Computed values

| Formula | Space group | System | Functional | Remark | Result | experiment |
|---|---|---|---|---|---|---|
| CsMnBr3 | P63/mmc | -1% biaxial strain in the (0001) plane | PBEsol+U | not the ground state | largest atomic spin magnetic moment 4.637 Bohr magnetons; strain energy 0.733 meV/atom; mean in-plane stress (negative in compression) -0.375 GPa | unstrained CsMnBr3 (P63/mmc): ordered moment 3.3 μB (for Mn, neutron diffraction) |
| trigonal NaCuMnSe2 | P3m1, No. 156 | - | SCAN | - | largest atomic spin magnetic moment 4.276 Bohr magnetons | - |